* KFeCr2O8 (C2/m): r2SCAN+U V_zz(K) -2.26 ×10²¹ V/m², EFG asymmetry parameter η at the K site 0.05, magnitude of e²qQ/h at the K site 3.30 MHz, highest ν_NQR(K) 1.65 MHz, V_zz(Fe) -0.37 ×10²¹ V/m², EFG asymmetry parameter η at the Fe site 0.39
* triclinic ZnMn12Al7Si11O44(AsO4) (P1): r2SCAN+U volume per atom 9.9 Å3/atom
* normal spinel ZnFe2O4: r2SCAN+U (remark: without LO-TO splitting) top zone-centre optical mode 662 cm^-1 [observed: highest zone-centre phonon = 647 cm⁻¹ (spinel, 300 K, Raman spectroscopy)]
* monoclinic La2AsH3 (C2/m): DFT (r2SCAN) energy above the hull (EAH) 57 meV per atom, energy of cohesion 3.99 eV per atom, D_calc 5.72 g/cm³
* MgInO2 (Pmmn): DFT (r2SCAN) total magnetic moment per atom 0.00 μB/atom
* tetragonal Ni5SiS2 (I4/mmm): r2SCAN+rVV10 Ni 3d PDOS at E_F (states/eV/Ni atom) 0.44, Si 3p PDOS at E_F (states/eV/Si atom) 0.14, S 3p PDOS at E_F (states/eV/S atom) 0.35
* hexagonal Ti4AgInN2 (P-6m2): DFT (PBEsol) formation enthalpy -1.13 eV per atom
* CdZnS2 (Pna21), S on Zn's site, in the growth that favours it most: r2SCAN with HSE06 band edges E_f(q = +2, E_F = E_VBM) 1.06 eV, E_f(q = +1, E_F = E_VBM) 1.40 eV, E_f(q = 0, E_F = E_VBM) 2.16 eV, E_f(q = -1, E_F = E_VBM) 4.07 eV, E_f(q = -2, E_F = E_VBM) 6.13 eV
* CrTe2F (R-3m): r2SCAN+rVV10 magnitude of the Cr spin magnetic moment with spin-orbit coupling 3.13 Bohr magnetons, total spin magnetic moment with spin-orbit coupling 2.98 μB per formula unit
* tetragonal NiCu6Ga (I4/mmm): DFT (r2SCAN) nearest-neighbour Cu–Cu distance 2.50 Å, nearest-neighbour Ni–Ga distance 2.50 Å
* beta-Cu2As2O7: DFT (r2SCAN) total magnetic moment per atom 0.00 μB/atom
* amorphous Zr69Nb21Ge5Te5 oxide: r2SCAN+rVV10 (remark: a learned potential made the glass) high-frequency dielectric constant 4.69, total static dielectric constant 21.0
* TiNb5C5 (C2/m), (20-1) surface, ending in TiNb2C3 over Nb3C2: DFT (r2SCAN) E_vac − E_F 3.74 eV
* orthorhombic Cs4Mg3H10 (Cmce), H vacancy (VH), 8f site, fractional coordinates 0, 0.26, 0.35: r2SCAN with HSE06 band edges number of unpaired electrons (q = +1) 0.00, number of unpaired electrons (q = 0) 1, number of unpaired electrons (q = -1) 0.00
* (110)-oriented B2 CoAl surface, CoAl termination above CoAl: DFT (r2SCAN) E_vac − E_F 4.99 eV
* PbHfS3 (R3c): DFT (r2SCAN) volume per atom 23.8 Å3/atom [observed: PbHfS3 (Pnma): volume = 23.40 Å³/atom (diffraction)]
* TiO2 (P3121): DFT (r2SCAN) elastic stiffness C11 25.5 GPa, elastic stiffness C12 2.2 GPa, elastic stiffness C13 -4.3 GPa, elastic stiffness C33 28.0 GPa, elastic stiffness C44 13.0 GPa, elastic stiffness C14 -8.2 GPa
* tetragonal VW2 (I4/mmm): DFT (r2SCAN) interband imaginary permittivity ε″ at 0.5 eV 42, interband imaginary permittivity ε″ at 0.75 eV 36, interband imaginary permittivity ε″ at 1 eV 32, interband imaginary permittivity ε″ at 1.25 eV 34, interband imaginary permittivity ε″ at 1.5 eV 29, interband imaginary permittivity ε″ at 2 eV 24
* trigonal Sn3SeS2 (P-3m1): HSE06 with spin–orbit coupling Seebeck coefficient along a at zero doping and T = 600 K -31 μV/K, Seebeck coefficient along a at zero doping and T = 900 K -16 μV/K, undoped thermopower at 900 K with ∇T along c -19 μV/K
* MnIr2Ga8 (C2/m): DFT (r2SCAN) magnitude of the Mn spin magnetic moment with spin-orbit coupling 2.04 Bohr magnetons
* orthorhombic TaFeCoPt (Pmmm): DFT (r2SCAN) elastic stiffness C11 325 GPa, elastic stiffness C12 169 GPa, elastic stiffness C13 190 GPa, elastic stiffness C22 425 GPa, elastic stiffness C23 174 GPa, elastic stiffness C33 357 GPa
* triclinic CsPO2S (P-1): r2SCAN+rVV10 energy above the hull (EAH) 15 meV per atom, energy of cohesion 4.55 eV per atom, D_calc 3.35 g/cm³
* tetragonal Y2MnO2Se2 (P-4m2): hybrid DFT (HSE06) ion-clamped dielectric constant 5.56, index of refraction (n) 2.36, double refraction 0.124, below-gap reflectance 0.164, optical polarizability 19.2 Å³ per formula unit
* PtZn7 (Fm-3m), +1% biaxial strain in the (110) plane: DFT (PBEsol) (remark: doubtful: the k-mesh, or the interpolation on it, may be too coarse) volume per atom 14.0 Å3/atom